DFT results

Crystal  Space group  System  Method  Remark  Result  measured
hexagonal NiLaGe  P6₃/mmc  -  HSE06  -  electronic DOS in a window of about ±0.4 eV centered on the Fermi energy 0.639 states/eV per atom  -
tetragonal lead dihydride  P4/nmm  -  HSE06  -  computed band gap Eg 0.0 eV  -
tetragonal lithium vanadyl silicate  P4/nmm  -  r2SCAN+U shifted to the HSE06 gap  -  energy at which direct absorption first reaches 1 per micrometre 4.12 eV; computed E_onset − Eg 0.14 eV; energy at which direct absorption first reaches 10 per micrometre 6.70 eV; direct absorption coefficient at 589 nm 0.00 per μm; photovoltaic efficiency limit of a 0.5 μm film from direct optical transitions 0.0 %  -
trigonal MnGeTeO₆  P-31c  at 300 K  r2SCAN+U  -  cubic anharmonicity of the forces at classical thermal amplitudes as a percentage of the harmonic term 12; four-phonon scattering as a percentage of all scattering of heat-carrying phonons 5; 100 × κC/(κP + κC) 3  -
monoclinic V₂Se₉  C2/c  -  r2SCAN+rVV10  -  bulk elastic modulus 20 GPa  -
monoclinic C₁₂H₈MnN₈  P2₁  -  r2SCAN+rVV10  -  closest C–H contact distance 1.08 angstrom; closest N–N contact distance 1.17 angstrom; closest C–N contact distance 1.33 angstrom; closest Mn–N contact distance 2.19 angstrom  -
BaGaAlTe4  P4/nbm  La on Ba's site  HSE06  -  (+1/0) donor level above the valence band 1.63 eV; (+1/0) donor level below the conduction band 0.04 eV  -
RbHg2MnBr8  P-1  -  r2SCAN+U+rVV10  -  E_hull 49 meV per atom; ρ 5.36 g/cc; formation energy per atom including spin-orbit coupling -0.885 eV per atom  -
trigonal AlSiCN  P3m1  +1.2% biaxial strain in the (0001) plane  LDA  without LO-TO splitting  top zone-centre optical mode 779 cm⁻¹  -
monoclinic BaCo₃P₄O₁₄  P2₁/c  -  r2SCAN+U shifted to the HSE06 gap  -  refractive index in the long-wavelength limit 1.70; high-frequency dielectric constant ε∞ 2.87; index of refraction at 589 nm 1.71; Δn(λ → ∞) 0.026; birefringence Δn at 589 nm 0.028; Abbe no. 64  -
TaPt2Se3Te3  Cm  -  r2SCAN  -  E_form -0.4 eV per atom  -
PbS2  I4/mcm  -  r2SCAN  -  rms thermal displacement of Pb atoms parallel to c at 298 K 0.133 angstrom; √⟨u_⊥c²⟩ of Pb at 298 K 0.165 angstrom; rms thermal displacement of S atoms parallel to c at 298 K 0.129 angstrom; √⟨u_⊥c²⟩ of S at 298 K 0.112 angstrom  -
ScPt(110) [Pm-3m]/W(110) [Im-3m]  -  -  r2SCAN+rVV10  -  W_sep 4.18 J m-2; smallest cross-interface atomic separation 2.70 angstrom; work function of ScPt minus that of W -1.29 eV  -
ZrGeTe  P4/nmm  -  r2SCAN  -  ħω_p 3.4 eV; Fermi velocity vF (rms) 0.72 ×10⁶ m/s; ω_log 16 meV; ħω̄_2 21 meV; λ⟨ω²⟩ 81 meV²; median phonon energy weighted by α²F(ω)/ω 22 meV  -
HfPtHg  P21/m  -  TM  -  electronic DOS in a window of about ±0.4 eV centered on the Fermi energy 0.435 states/eV per atom  -
double perovskite IrNiSr₂O₆  P2₁/c  -  r2SCAN+U  -  mean atomic volume 12 A^3/atom  -
Ba2SrCaSe4  P2/m  -  r2SCAN+rVV10  -  mean atomic volume 32 A^3/atom  -
WSeS  P-3m1  N on S's site  r2SCAN+rVV10 with HSE06 band edges  -  unpaired electron count at charge 0 1; unpaired electron count at charge -1 0.00  -
hexagonal Al₃Ta₅C  P6₃/mcm  -  r2SCAN  -  average volume of tantalum atoms by Bader partitioning 17.1 Å³; average volume of aluminum atoms by Bader partitioning 14.1 Å³; average volume of carbon atoms by Bader partitioning 11.1 Å³  -
triclinic MnSr₃N₄  P1  -  r2SCAN  -  N_4d(EF) of Sr in states/(eV·Sr atom) 0.083; N_3d(EF) of Mn in states/(eV·Mn atom) 0.81; N_2p(EF) of N in states/(eV·N atom) 0.20  -
monoclinic SbB₁₅Se₁₆  Cm  -  r2SCAN+D4  -  E_form -0.1 eV per atom  -
C2H6KO6P  P21/c  -  r2SCAN+rVV10  -  electric field gradient (EFG) Vzz at potassium nuclei 1.86 ×10²¹ V/m²; η of the EFG at K 0.55; magnitude of the K quadrupole coupling constant 2.72 MHz; position of the highest-frequency peak in the potassium NQR spectrum 1.43 MHz; electric field gradient (EFG) Vzz at phosphorus nuclei 3.78 ×10²¹ V/m²; η of the EFG at P 0.80  -
orthorhombic Au₃YCa₂  Cmmm  -  r2SCAN  -  CIELAB lightness L* 75; CIELAB a* 21; b* 17; CIELAB chroma C* 27  -
tetragonal MoVSr₂O₆  I4/mmm  -  r2SCAN+U  -  average net Bader charge per Sr atom 1.64 e; average net Bader charge per V atom 2.03 e; average net Bader charge per Mo atom 2.54 e; average net Bader charge per O atom -1.31 e  -
tetragonal IrCaSr₂O₆  I4/m  -  r2SCAN and HSE06  has imaginary modes  high-frequency dielectric constant ε∞ 4.84; refractive index n 2.20; linear birefringence 0.009; R (below Eg) 0.140; electronic polarisability 18.4 Å³ per formula unit; ωLO,max 762 cm⁻¹  -
orthorhombic Co₆FeMn₅  Cmmm  -  r2SCAN  -  bulk elastic modulus 208 GPa  -
orthorhombic tantalum nickel sulfide  Cmcm  on the r2SCAN+rVV10 structure  HSE06  -  computed minimum direct band gap 0.43 eV  band gap = 0.27 eV (orthorhombic layered Cmcm, single crystal, infrared spectroscopy)
orthorhombic Ba₃Pb₂B₃O₉Cl  C222₁  -  r2SCAN  signs depend on the cell's orientation  piezoelectric modulus e14 0.16 C m⁻²; piezoelectric modulus e25 0.13 C m⁻²; piezoelectric modulus e36 -0.12 C m⁻²  -
rhombohedral La₃Ca₂Sb₃O₁₄  R-3m  -  r2SCAN  -  frequency of the strongest IR mode 315 cm⁻¹; band strength A of the most intense IR absorption 5771 km/mol; summed IR intensity ΣI_IR 17786 km/mol; ωLO,max 723 cm⁻¹  -
monoclinic HfO2  P21/c  Si on Hf's site next to Ti on Hf's site  HSE06  the host may rearrange around Si_Hf–Ti_Hf(+2)  pairing energy (energy cost of separating the pair) for Fermi level at the host's own trapped hole's level 0.42 eV  -
orthorhombic CaSr  Pmma  -  r2SCAN  -  free-carrier plasma frequency 1.37 eV; rms band velocity at the Fermi level 2.89 ×10⁵ m/s; interconnect figure of merit ρλ 86.8 ×10⁻¹⁶ Ω m²; lowest Drude plasma frequency 1.18 eV; maximum plasma energy ħω_p 1.64 eV; electrical resistivity times electron mean free path (ρ·λ) for transport along the best axis 62.0 ×10⁻¹⁶ Ω m²  -
SrZrSb2  R3m  -  r2SCAN+rVV10  -  unscreened free-electron (Drude) plasma energy 2.49 eV; lowest bare plasma energy over all polarisations 2.05 eV; first (lowest) plasmon energy 14.28 eV; solar-weighted absorptance of an optically thick sample 59 %; visible light transmittance of a 10 nm film 46 %; spectral width of the indefinite-permittivity range 0.00 eV  -